Simulation summary

When GaRuZr (P-62m) is calculated with HISS, the calculated energy gap is 0.00 eV. When ordered W0.5Mo0.5S0.5SeTe0.5 (P3m1) is calculated with HSE06+D3(BJ), the calculated energy gap is 0.00 eV. We ran HSE06 on AlZnSbTe (Pmm2) and found that its calculated energy gap is 1.34 eV. We ran r2SCAN+rVV10 on ordered Hf3Te0.5Se1.5 (Amm2) and found that its calculated energy gap is 0.00 eV. We ran r2SCAN on BaSiB2O6 (R-3) and found that its calculated energy gap is 5.50 eV. When a chemically disordered alloy of V1.5Mn0.5O5 (Pmmn) is calculated with HSE06, the calculated energy gap is 2.36 eV. When Ge2SnF8 (C2/m) is calculated with HSE06, the calculated energy gap is 4.68 eV. We ran r2SCAN+D3(BJ)-ATM on TaAs (I41md) (+2% uniaxial strain along [100]) and found that its calculated energy gap is 0.00 eV. We ran HSE12s on a (11-20)-oriented surface of LaSF (P-6m2) (t_film = 12.3 Å) and found that its calculated energy gap is 2.82 eV. When bulk LaSF (P4/nmm) is measured, the band gap is 2.8 eV (optical absorption edge). When CaLi2GeO4 (I-42m) is calculated with GW (G0W0@r2SCAN), the calculated energy gap is 7.33 eV. When LaAuSn (P63mc) (+1% biaxial strain in the (0001) plane) is calculated with PBEsol, the calculated energy gap is 0.00 eV. We ran r2SCAN on ordered Cd0.2Zn0.8O (R3m) (+2% equibiaxial strain in (0001)) and found that its calculated energy gap is 0.64 eV. We ran HSE06 on a (11-20)-oriented surface of Ga4HgAs4S (R3m) (t_film = 8.0 Å) and found that its calculated energy gap is 2.00 eV. We ran HSEsol on CsNaS2 (Imm2) and found that its calculated energy gap is 2.59 eV. We ran r2SCAN+D3(BJ)-ATM on Hg3SSe2 (P3m1) and found that its calculated energy gap is 0.00 eV. When two-layer pseudowollastonite (CaSiO3) (+2% equibiaxial strain in (001)) is calculated with GW (G0W0@r2SCAN), the calculated energy gap is 7.36 eV. When TbSmO2Te (I4mm) is calculated with HSE06 (remark: 4f levels left out), the calculated energy gap is 1.93 eV. We ran HSE06 on Cs4CdZnSn2 (C2/m) and found that its calculated energy gap is 0.86 eV. We ran HSE06 on a (110)-oriented surface of AlMo4Nb5 (P4/mmm) (t_film = 9.1 Å) and found that its calculated energy gap is 0.00 eV. We ran vdW-DF-C09 on AlIn5P5As (P3m1) (same cell size and shape as In5AlP5Sb) and found that its calculated energy gap is 0.26 eV. When HgZn3Te4 (Pmn21) is calculated with HSE06, the calculated energy gap is 1.65 eV. We ran HSE06 on a chemically disordered alloy of V1.5Ga0.5O3 (C2/c) and found that its calculated energy gap is 2.35 eV. When HfPtO4 (I41md) is calculated with HSE06, the calculated energy gap is 2.84 eV. When Al2BeCSe2 (I-4m2) is calculated with HSE06, the calculated energy gap is 1.74 eV.